Computed values

Formula; Symmetry; System; observed; Theory; Remark; Result
Cr₂Nb₄Ge₅; No. 72; -; -; DFT (PBE); -; magnetic moment per atom 0.0 μB/atom
Pb₂SICl; No. 62; -; -; r²SCAN+rVV10; -; formation energy from the elements -0.9 eV atom⁻¹
C; No. 166; (0001) plane strained biaxially by -1%; -; rev-vdW-DF2; -; out-of-plane strain normal to (0001) -0.268 %
BaIr₂P₂; No. 139; -; -; DFT (PBEsol); -; "phonon-limited electrical resistivity at 300 K in the lowest-resistivity direction 34.57 μΩ·cm; ratio of the resistivity along the least conductive direction to that along the most conductive 1.05; 300 K nanowire resistivity for a square cross section 8 nm on a side 48.5 μΩ·cm"
WC-type TaN; -; uniaxial strain ε = +2.25% along [1-100]; -; DFT (PBEsol); without LO-TO splitting; ω_max(Γ) 545 cm⁻¹
RbNiAuS2; C2/m; -; -; HSE06 hybrid DFT; -; calculated E_gap 2.6 eV
Sr₂Cr₃CoAs₄; No. 12; -; -; r2SCAN meta-GGA; -; "ρ 5.13 g cm⁻³; cohesive energy 3.66 eV atom⁻¹; D(E_F) 0.32 per eV per atom"
YNiGe2; Immm; -; -; r²SCAN, from the Fermi surface; -; mean plasma energy ħω_p 3.90 eV
ThCBr; No. 12; -; -; r²SCAN+rVV10; -; "ρ 7.63 g cm⁻³; energy relative to competing phases -85 meV atom⁻¹; cohesive energy 6.44 eV atom⁻¹; D(E_F) 0.38 per eV per atom"
cristobalite-like GeSe2; I-42d; -; "a = 5.731, c = 9.691 Å (powder X-ray diffraction); GeSe2 (amorphous): density = 4.22 g/cm³"; DFT (PBEsol); -; "lattice constant a 5.792 Å; c-axis lattice parameter 9.607 Å; ρ 4.751 g cm⁻³; average nearest-neighbor distance 2.377 Å"
VWSi₄; No. 123; -; -; DFT (PBEsol); -; "DOS within ~0.2 eV of E_F 0.311 states/eV per atom; modulus of rigidity (Hill average) 175.9 GPa; isotropic Young's modulus in the Voigt–Reuss–Hill (VRH) scheme 412.0 GPa; single-crystal elastic constant C11 346.9 GPa; single-crystal elastic constant C12 155.3 GPa; single-crystal elastic constant C13 96.62 GPa"
AlB2-type ZrB₂; -; uniaxial strain ε = -0.8% along [11-20]; unstrained ZrB2 (P6/mmm): volume = 10.18 Å³/atom (diffraction); DFT (PBEsol); -; V/N 10 Å³ per atom
NaLi₂NbO₄; No. 31; -; -; r2SCAN meta-GGA; -; calculated smallest direct gap 5.72 eV
W₄ZnB₄; No. 71; -; -; DFT (PBE); -; "ρ 14.25 g cm⁻³; cohesive energy 6.87 eV atom⁻¹; D(E_F) 0.31 per eV per atom"
Ba₂PtBi₂; No. 71; -; -; DFT (PBEsol); -; magnetic moment per atom 0.0 μB/atom
In₃GaNAs₃; No. 160; -; -; DFT (PBE); -; formation energy from the elements 0.1 eV atom⁻¹
half-Heusler LiZnN; -; at 15 GPa; -; DFT (PBEsol); without LO-TO splitting; ω_max(Γ) 552 cm⁻¹
CdZnSSe; No. 160; fixed HgZnSSe cell; -; DFT (PBEsol); -; "average nearest-neighbor distance 2.450 Å; mean bond length between the Cd site and its 4 nearest neighbours 2.570 Å"
Ruddlesden–Popper Li₂SrNb₂O₇; No. 139; -; -; HSE06 hybrid DFT; -; calculated smallest direct gap 3.47 eV
CaCu5-type SrCu₅; No. 191; -; -; r2SCAN meta-GGA; -; "α_sol (flat surface) 29 %; plasmonic quality factor −ε_1/ε_2 at 555 nm 0.81; reflectance R at λ = 555 nm 62 %; T_vis (daylight, 10 nm thick film) 39 %; variation of reflectance R with polarisation at 555 nm 19 points; second-largest principal plasma energy ħω_p as a fraction of the largest 0.65"
Zr4TaGa2C3; R3m; -; -; DFT (PBE); -; formation energy from the elements -0.7 eV atom⁻¹
Zr₂TiB₆; No. 166; -; -; PET-OMAD-S (machine-learned potential); -; formation energy from the elements -1.1 eV atom⁻¹
rhombohedral TiF₃; -; -; density = 3 g/cm³ (powder), cohesive energy = 5.36 eV per atom (heats of formation); r2SCAN meta-GGA; -; "ρ 3.10 g cm⁻³; energy relative to competing phases -180 meV atom⁻¹; cohesive energy 5.48 eV atom⁻¹"
UO₂(SO₄); No. 144; -; -; r2SCAN meta-GGA; -; magnetic moment per atom 0.0 μB/atom
AlCu3; P-6m2; on the lattice of NiCu3; -; r2SCAN meta-GGA; -; "resistivity–mean free path product in the basal plane 9.151 10⁻¹⁶ Ω m²; ρ_0 × λ (∥ c) 9.056 10⁻¹⁶ Ω m²"
Zn₂STe; No. 156; (0001) plane strained biaxially by +1%; -; DFT (PBEsol); -; "modulus of rigidity (Hill average) 26.24 GPa; isotropic Young's modulus in the Voigt–Reuss–Hill (VRH) scheme 68.22 GPa; single-crystal elastic constant C11 91.80 GPa; single-crystal elastic constant C12 40.04 GPa; single-crystal elastic constant C13 33.40 GPa"
Ga₄As₃P; No. 215; -; Ga4As3P (alloy, F-43m): band gap = 1.72 eV (film, photoluminescence); DFT-LDA; -; calculated E_gap 0.8 eV
CaC₆; No. 221; -; CaC6 (rhombohedral, R-3m): bulk modulus = 119 GPa (300 K, synchrotron x-ray diffraction in diamond-anvil cell); MACE-MPA-0 (machine-learned potential); -; compression modulus 271 GPa
rock-salt HfN; -; -; volume = 11.53 Å³/atom (diffraction); rSCAN; -; V/N 11 Å³ per atom
Mg(O2)2; I41/a; -; -; r2SCAN meta-GGA; -; V/N 19 Å³ per atom
Al₂PAs; No. 166; -; -; DFT-LDA; -; "DOS within ~0.2 eV of E_F 0.320 states/eV per atom; average v_F 7.182 10⁵ m/s"
Pm₂MgO₄; No. 55; -; -; r2SCAN meta-GGA; 4f moments left out; magnetic moment per atom 0.0 μB/atom